Calculated properties

HfTi3Ge2 [I4mm, no. 107] was studied in WC, where its computed bandgap energy equals 0.00 eV. Sb2TeSe2 [R-3m, no. 166] was studied in r²SCAN+rVV10, where its m_e* equals 0.14 mₑ. Within r²SCAN, Nb3B4 [Immm, no. 71] is found to have a cell length a of 3.144 Å, a cell length b of 3.301 Å, a length of lattice vector c of 14.10 Å, a density of 7.309 g/cm³ and a mean nearest-neighbour distance of 2.071 Å. In experiments on it, a = 3.137, b = 3.305, c = 14.82 Å (diffraction, on the paper's own axes) and the density is 7.33 g/cm³ (D7b, orthorhombic). Np-237 Mossbauer data on Sc4Np4O11 [Pm, no. 6] was studied in r²SCAN, where its mean isomer shift δ with respect to NpAl2 equals 26 mm/s. Within HSE06, Rb5SbS4Br2 [Amm2] is found to have a computed bandgap energy of 3.49 eV. Within r²SCAN, Mg2Ag2Au3 [C2/m, no. 12] is found to have a formation energy per atom of -0.33 eV/atom. Bi6GeSe10 [R-3m] was studied in r²SCAN+rVV10, where its Ge–Se nearest-neighbor distance equals 2.84 Å and its Bi–Se nearest-neighbor distance equals 2.85 Å. Within TM, a tellurium-for-iodine substitution (Te_I) in Sr2OI2 [Ibam, no. 72] (1 in 12) is found to have a net μ_spin per cell of 1 μB and a largest local magnetic moment (spin contribution) of 0.368 μB.